Formula  Space group  Case  Method  Remark  Result  expt.
titanous fluoride  Cmmm, #65  -  r²SCAN+U  -  energy above the convex hull 19 meV per atom; ρ 2.83 g/cm3  TiF3 (hexagonal, R-3c): density 2.98 g/cm³ (298 K)
H-Ta3LiO8  Pmma, #51  -  r²SCAN  -  volume 12.3 Å^3/atom  Ta3LiO8 (C2/c): volume 11.41 Å³/atom (diffraction)
La3Au3Bi4  I-43d  at 300 K  r²SCAN+rVV10  -  frequency at 50% cumulative lattice thermal conductivity 25 cm^-1; frequency at 90% cumulative lattice thermal conductivity 54 cm^-1  -
VNi2O4  Cmmm, #65  -  r²SCAN+U  -  largest local moment 1.67 Bohr magnetons; magnetization 0.00 T; energy advantage of parallel spin alignment over the best alternative arrangement -69.3 meV per magnetic atom  -
CuAl0.625Ga0.375S2  I-42d, #122  random alloy  r²SCAN  -  mixing enthalpy ΔH_mix 0.7 meV per atom; mixing enthalpy interaction parameter 0.011 eV per shared site; ρ 3.84 g/cm3; relative volume deviation from Vegard's law 0.0 %  -
TlFe2S3  P21/m  (100) surface, ending in S over Tl  r²SCAN  -  surface energy 0.10 J m⁻²  -
CuTi3N2  P63/mmc, #194  -  SG4  -  heat of formation -1.26 eV atom⁻¹  -
AlIr3Y2Si4  P-4m2, #115  -  r²SCAN  -  heat of formation -0.99 eV atom⁻¹  -
Al4Ga3Zn2  C2/m, #12  -  r²SCAN  -  PDOS(E_F) of zinc 3d orbitals per eV per atom of Zn 0.014; PDOS(E_F) of gallium 4s orbitals per eV per atom of Ga 0.11; PDOS(E_F) of gallium 4p orbitals per eV per atom of Ga 0.26; PDOS(E_F) of aluminum 3p orbitals per eV per atom of Al 0.24  -
Sc2Al  P63/mmc  Ga substituting for Al, 1 in 12  r²SCAN  -  substitution energy E_sub -0.48 eV  -
fergusonite samarium orthoniobate  -  -  BLYP  of the electrons alone, at long wavelengths  refractive index 2.12; optical anisotropy Δn 0.0738  -
RuSn7Pb8Te16  Cm, #8  -  r²SCAN+rVV10  -  shear elastic modulus 21 GPa; Young's modulus E 52 GPa  -